DFT results

Ba3CaSb2O9 in P-3m1 by DFT (r2SCAN) → mean longitudinal polar phonon 54 meV
CrRh<sub>4</sub>Pt in Pmmm by DFT (r2SCAN) → shear modulus 136 GPa, Young's modulus 345 GPa, Poisson ratio 0.27, density 13.1 g/cm³, hydrostatic bulk modulus 248 GPa, universal anisotropy index 0.34
Zn3Al2S5Se in R3, -0.5% biaxial strain in the (0001) plane by DFT-PBEsol → lowest optical phonon at the zone centre (negative if imaginary) 74.70 cm⁻¹, mean electronic relative permittivity 5.778, long-wavelength refractive index (mean over directions) 2.404, birefringence (extraordinary less ordinary index) 0.030
Ti3Ga in Cmcm, on the lattice of Ti3Si by DFT-PBEsol → phonon-limited resistivity at 300 K 51.7 μΩ cm
CrW<sub>5</sub>Os<sub>2</sub>S<sub>8</sub> in P1 by TASK → density of states within about 0.4 eV of the Fermi level 0.372 states/eV per atom
Pd3PtGa in Pnma by DFT (r2SCAN) → field gradient Vzz (Ga) 5.63 ×10²¹ V/m², field gradient's asymmetry (Ga) 0.06, quadrupole coupling size (Ga) 23.3 MHz, highest NQR line (Ga) 11.7 MHz
Mg<sub>3</sub>Nb<sub>6</sub>O<sub>11</sub> in P-3m1, H<sub>i</sub>, growth conditions most conducive to defect formation by r2SCAN with HSE06 band edges (remark: further charges may be stable) → formation energy with Fermi level in mid gap 0.20 eV
Sr<sub>8</sub>Ir<sub>4</sub>CoPt<sub>3</sub> in R3m by DFT (LDA) (remark: doubtful: it includes the strain energy of another functional's geometry) → energy of formation -0.27 eV/atom
Nb2MnRu in Fm-3m by DFT (r2SCAN) → plasma frequency 4.08 eV, rms Fermi velocity 3.47 ×10⁵ m/s, resistivity times mean free path 11.1 ×10⁻¹⁶ Ω m²
Rh<sub>3</sub>Zn<sub>2</sub>Ga in Cmmm by DFT (r2SCAN) → colour CIELAB (L*) 75, colour CIELAB (a*) -2, colour CIELAB (b*) -1, colour CIELAB (C*) 2
Rb<sub>2</sub>TlMoCl<sub>6</sub> in P2<sub>1</sub>/m by r2SCAN+U+rVV10 → mean Bader charge (Rb) 0.88 e, mean Bader charge (Tl) 0.76 e, mean Bader charge (Mo) 1.74 e, mean Bader charge (Cl) -0.71 e
hexagonal ScB<sub>2</sub>(0001) on top of hexagonal SrTa<sub>4</sub>O<sub>11</sub>(10-12) by r2SCAN+rVV10 (remark: this method failed a lab check: work of separation) → work of separation 2.83 J/m²
DyCuSn in P6<sub>3</sub>mc by DFT (r2SCAN) (remark: metallic, and in good metals electrons carry most of the heat) → bulk over shear modulus 1.46, longitudinal sound speed 4.28 km/s, transverse sound speed 2.57 km/s, mean sound speed 2.84 km/s, Debye temperature 305 K, minimum lattice thermal conductivity 0.68 W/(m K)
monoclinic wolframite ScNbO<sub>4</sub>, Ta<sub>Nb</sub>, on 1 of 4 sublattice sites by RS-DDH → calculated widest gap near the Fermi level 5.556 eV, calculated gap between filled and empty levels 5.556 eV; vs measured: undoped ScNbO4 (monoclinic wolframite-type, P2/c): band gap = 4.8 eV (powder, UV-vis diffuse reflectance)
RbK5H6 in C2/m by DFT (r2SCAN) → volume 23.4 Å³/atom
KHgPdF<sub>6</sub> in C2 by DFT (r2SCAN) → energy above hull 68 meV/atom, cohesive energy 3.06 eV/atom, density 4.78 g/cm³, formation energy with spin-orbit coupling -1.868 eV/atom